{"compound": "Sr2GaSiP", "space_group": "P2_1/m", "system": "Sn_Ga, in the growth that favours it most", "method": "r2SCAN+rVV10 with HSE06 band edges", "remark": "further charges may be stable", "formation energy (charge +1, Fermi level at VBM) [eV]": 0.58, "formation energy (charge 0, Fermi level at VBM) [eV]": 0.86}
{"compound": "FePd8Ni2", "space_group": "C2/m", "method": "PET-OMat-S (machine-learned potential)", "θ_D from elastic constants [K]": 313.7}
{"compound": "Mg2HgZn3Se6", "space_group": "P3m1", "method": "r2SCAN", "E_f [eV/atom]": -0.93}
{"compound": "AuAsSe", "space_group": "P21/m", "system": "at 6 GPa", "method": "SCAN", "remark": "doubtful", "density of states within about 0.2 eV of the Fermi energy [states/eV per atom]": 0.332}
{"compound": "nickel monoaluminide", "space_group": "Amm2", "method": "PBEsol", "V/N [Å³ per atom]": 13.6, "measured": "NiAl (Pm-3m): volume 11.96 Å³/atom (diffraction)"}
{"compound": "ordered Sn0.875Ge0.125O2", "space_group": "Immm", "system": "Al_Ge", "method": "DD-RSH-CAM", "remark": "further charges may be stable", "acceptor ionization energy (0/-) [eV]": 1.94, "(0/-) CTL below the CBM [eV]": 2.20}
{"compound": "Zr-Nb-Mo compound ZrNb5Mo6", "space_group": "Immm", "method": "r2SCAN", "⟨V_Bader⟩(Zr) [Å³]": 13.8, "⟨V_Bader⟩(Nb) [Å³]": 15.3, "⟨V_Bader⟩(Mo) [Å³]": 18.8}
{"compound": "Y-Ni-Ga compound Y2NiGa3", "space_group": "Cm", "method": "r2SCAN", "number of electrons in occupied 4p states per Ga atom": 2.3, "Ga 4p-band center vs. E_F (occupied states) [eV]": -2.67}
{"compound": "barium scandium germanide (BaScGe)", "space_group": "P4/nmm", "method": "r2SCAN+rVV10", "on-site magnetic moment m_Ba [Bohr magnetons]": 0.11, "on-site magnetic moment m_Sc [Bohr magnetons]": 0.33, "on-site magnetic moment m_Ge [Bohr magnetons]": -0.05}
{"compound": "Cu2AlSeS2", "space_group": "Cc", "method": "r2SCAN", "elastic modulus c46 [GPa]": -10.5}
{"compound": "rubidium magnesium manganese oxide (RbMg4Mn6O15)", "space_group": "Im-3m", "method": "r2SCAN+U", "quadrupole asymmetry parameter for manganese": 0.00, "Mn quadrupolar coupling constant C_Q (absolute value) [MHz]": 15.5, "Mn NQR frequency ν_NQR (highest line) [MHz]": 4.66}
{"compound": "ordered CdSe0.5S0.5", "space_group": "P-4m2", "system": "Fe_Cd, in the growth that favours it most", "method": "r2SCAN+rVV10 with HSE06 band edges", "formation energy (charge +1, Fermi level at VBM) [eV]": -0.54, "formation energy (charge 0, Fermi level at VBM) [eV]": 0.40, "formation energy (charge -1, Fermi level at VBM) [eV]": 2.84}
{"compound": "LaMnC2", "space_group": "Amm2", "method": "r2SCAN with spin–orbit coupling", "spin-only magnetisation [T]": 0.46}
{"compound": "CrRu4Al3", "space_group": "P4/mmm", "method": "r2SCAN with spin–orbit coupling", "anisotropy constant K [MJ/m³]": 1.12, "magnetocrystalline energy [meV per magnetic atom]": 0.74}
{"compound": "BaCN2", "space_group": "R-3m", "method": "r2SCAN+rVV10", "theoretical density [g/cm³]": 3.65, "energy above the convex hull of competing phases [meV per atom]": 40, "cohesive energy E_c [eV/atom]": 5.83, "measured": "BaCN2 (orthorhombic, Pn21a or Pnma): density 3.11 g/cm³ (single crystal, X-ray density, X-ray diffraction)"}
{"compound": "aluminium orthovanadate", "space_group": "P-1", "method": "r2SCAN", "frequency of the most intense Raman mode [cm⁻¹]": 1003, "strongest Raman peak area as % of total spectral area": 16, "absolute Raman efficiency of the dominant peak [×10⁻⁹ per cm per sr]": 140, "total Raman scattering efficiency [×10⁻⁹ per cm per sr]": 890, "average electronic dielectric constant": 3.61}